Simulation summary

1. rock-salt MgSe (space group Fm-3m): PBEsol direction-averaged CLTE at 300 K 16.75 ppm/K, Grüneisen γ(300 K) 1.706, isobaric heat capacity at 300 K 48.24 J/(mol K), S(298.15 K) 65.96 J/(mol K) [measured: heat capacity 47.98 J/(mol K) (rock salt, 298 K), standard entropy 62.76 J/(mol K) (rock salt, 298 K)]
2. L12 Ag₃Mg: PET-OMAD-S (machine-learned potential) lowest zone-center optical phonon frequency (negative if imaginary) 107.8 cm^-1, direction-averaged CLTE at 300 K 19.70 ppm/K, Grüneisen γ(300 K) 2.248, isobaric heat capacity at 300 K 99.64 J/(mol K), S(298.15 K) 154.96 J/(mol K)
3. monoclinic MoZn₉ (space group C2/m): a learned potential, quasi-harmonic to first order, at constant pressure, on a structure that the potential relaxed and DFT didn't Cp at 300 K (MLIP) 247 J/(mol K)
4. hexagonal PtIn (space group P6/mmm): PBEsol, harmonic top-to-bottom frequency ratio of the lowest-lying gap in the PBEsol phonon spectrum (1 when there is no gap) 1, E_ZPE from PBEsol phonons 21.2 meV per atom, vibrational contribution to the entropy at T = 298 K from DFT-PBEsol 85.4 J/(mol K), constant-volume heat capacity at 298 K (PBEsol, harmonic approximation) 48.4 J/(mol K)
5. Zn2STe (space group P-4m2): PBEsol lowest zone-center optical phonon frequency (negative if imaginary) 66.07 cm^-1, direction-averaged CLTE at 300 K 7.641 ppm/K, Grüneisen γ(300 K) 0.853, isobaric heat capacity at 300 K 94.24 J/(mol K), S(298.15 K) 142.52 J/(mol K)
6. L12 AuCu₃: PBEsol lowest zone-center optical phonon frequency (negative if imaginary) 126.3 cm^-1, direction-averaged CLTE at 300 K 13.80 ppm/K, Grüneisen γ(300 K) 2.262, isobaric heat capacity at 300 K 98.68 J/(mol K), S(298.15 K) 143.20 J/(mol K) [measured: linear thermal expansion coefficient 15.9 10⁻⁶/K (Cu3Au I, ordered, 293 K), heat capacity 24.5 J/(mol K) for Cu0.75Au0.25 (298.15 K, isothermal calorimetry), standard entropy 37.15 J/(mol K) for Cu0.75Au0.25 (S(298.15 K) - S(0) from isothermal calorimetry)]
7. cubic LaPdH₃ (space group Pm-3m): PBEsol, harmonic top-to-bottom frequency ratio of the lowest-lying gap in the PBEsol phonon spectrum (1 when there is no gap) 3.48, E_ZPE from PBEsol phonons 93.1 meV per atom, vibrational contribution to the entropy at T = 298 K from DFT-PBEsol 101.0 J/(mol K), constant-volume heat capacity at 298 K (PBEsol, harmonic approximation) 76.5 J/(mol K)
8. NaCl: PBEsol direction-averaged CLTE at 300 K 37.41 ppm/K, Grüneisen γ(300 K) 1.642, isobaric heat capacity at 300 K 50.42 J/(mol K), S(298.15 K) 71.58 J/(mol K) [measured: linear thermal expansion coefficient 43 10⁻⁶/K (298 to 573 K, thermomechanical analyser), Grüneisen parameter 1.61 (298 K, from expansion), heat capacity 50.5 J/(mol K) (298.15 K, evaluated compilation), standard entropy 72.13 J/(mol K) (halite, 298 K)]
9. tetragonal Cu₂InGaTe₄ (space group I-4): PBEsol isobaric heat capacity at 300 K 193.68 J/(mol K), S(298.15 K) 334.80 J/(mol K)
10. TiCu2Al (space group Fm-3m), at 8 GPa: PBEsol lowest zone-center optical phonon frequency (negative if imaginary) 161.3 cm^-1, direction-averaged CLTE at 300 K 9.014 ppm/K, Grüneisen γ(300 K) 1.636, isobaric heat capacity at 300 K 92.72 J/(mol K), S(298.15 K) 113.76 J/(mol K)
11. YbTiN2 (space group R-3m): PBEsol, quasi-harmonic to first order, at constant pressure PBEsol specific heat at constant pressure at 300 K 81.6 J/(mol K)
12. tetragonal BaHg₂Pb₂ (space group I4/mmm), element: Ba: r2SCAN, harmonic, at constant volume CV(298 K) from r2SCAN harmonic phonons 123.5 J/(mol K)
13. triclinic Na₄Zn₃Ni₉O₁₆ (space group P-1): r2SCAN, harmonic high-to-low edge ratio of the lowest-lying vibrational band gap at the r2SCAN level (1 if no gap opens) 1, zero-point energy (r2SCAN) 61.4 meV per atom, vibrational contribution to the entropy at 298 K using the r²SCAN functional 602 J/(mol K)
14. rhombohedral GaScIn₂N₄ (space group R-3m): PET-OMAD-S (machine-learned potential) S(298.15 K) 173.60 J/(mol K)
15. tetragonal Be₂TeSe (space group P-4m2): PET-OMAD-S (machine-learned potential) direction-averaged CLTE at 300 K 7.737 ppm/K, Grüneisen γ(300 K) 0.896, isobaric heat capacity at 300 K 81.60 J/(mol K), S(298.15 K) 98.20 J/(mol K)
16. A15 Zr₃Au: PET-OMAD-S (machine-learned potential) lowest zone-center optical phonon frequency (negative if imaginary) 89.37 cm^-1, direction-averaged CLTE at 300 K 9.099 ppm/K, Grüneisen γ(300 K) 1.626, isobaric heat capacity at 300 K 97.80 J/(mol K), S(298.15 K) 157.00 J/(mol K)